{"compound": "TiAl3-type TaPt3", "method": "r²SCAN", "atomic volume [Å³ per atom]": 15.6, "experiment": "TaPt3 (Pmmn): volume 15.39 Å³/atom (diffraction)"}